Within DFT-r2SCAN, Ba2Cu2I in P-6m2 is found to have a mass density of 5.35 g/cm^3, a formation energy with respect to competing phases of -33 meV/atom, an atomization energy per atom of 3.31 eV/atom and a DOS at the Fermi level of 0.76 per eV per atom. KNaZnTe2 in C2/m was studied in DFT-PBE, where its shear modulus G equals 5.5 GPa and its elastic modulus (E) equals 15 GPa. fluorite-type cobalt disilicide in Fm-3m was studied in r²SCAN, for the best-conducting or the mean polarisation (remark: above a zero of ε1 at 1.92 eV that is too damped to count), where its E_pl of the lowest plasmon mode (best-conducting or average polarization) equals 21.20 eV. TcI3 in Pmmn was studied in DFT-r2SCAN, where its V/N equals 37 Å3/atom. Within DFT-HSE06, YZnAsO in P63mc is found to have a calculated band gap of 2.0 eV. Experimentally, YZnAsO (P4/nmm) has a band gap of 1.9 eV (optical). Within DFT-r2SCAN, SrTiO3 in I4cm is found to have a V/N of 12 Å3/atom. When SrTiO3 (Pm-3m) is measured, the volume is 11.91 Å³/atom (diffraction). Within HSE06@PBE, In2O3 in R3m is found to have a calculated E_g^dir of 2.163 eV. Experimentally, In2O3 (cubic, Ia-3) has a band gap of 2.8 eV. a 4H-SiC crystal grown at 2200 °C (anion share 1) with Al incorporated at 10^18.4 cm⁻³ was studied in VASP (PBEsol with hybrid band edges) (remark: in holes, at the solubility limit), where its log₁₀(doping limit/cm⁻³) equals 18.02. Within DFT-HSE06, Rb2SrHfO4 in I-4 is found to have a calculated smallest direct band-gap energy E_g,dir of 4.50 eV. A sheet of MoTe2 (+3% biaxial strain in its plane) was studied in DFT-PBE, where its ionization potential (IP) equals 5.0 eV. HfGeSi2O8 in I-4m2 was studied in rVV10, where its calculated E_g^dir equals 1.189 eV. Ge5Si in P3m1 was studied in DFT-PBE, where its calculated HOMO-LUMO energy gap ΔE_HL equals 0.000 eV. Zr2H in Pn-3m was studied in anisotropic Eliashberg theory in PBEsol, where its superconducting critical temperature T_c (anisotropic Migdal–Eliashberg) equals 3.9 K. Sr4SnSi3 in Pmm2 was studied in PBEsol with the coupling to phonons, where its electronic specific heat coefficient γ equals 8.83 mJ/(mol K²). Within DFT-r2SCAN, YMnSnO in P2_1/m is found to have a mass density of 5.85 g/cm^3, a formation energy with respect to competing phases of 84 meV/atom, an atomization energy per atom of 5.07 eV/atom and a DOS at the Fermi level of 0.14 per eV per atom. Within HSEsol, K2MgSiS4 in I-42m is found to have a formation energy with respect to competing phases of 37 meV/atom.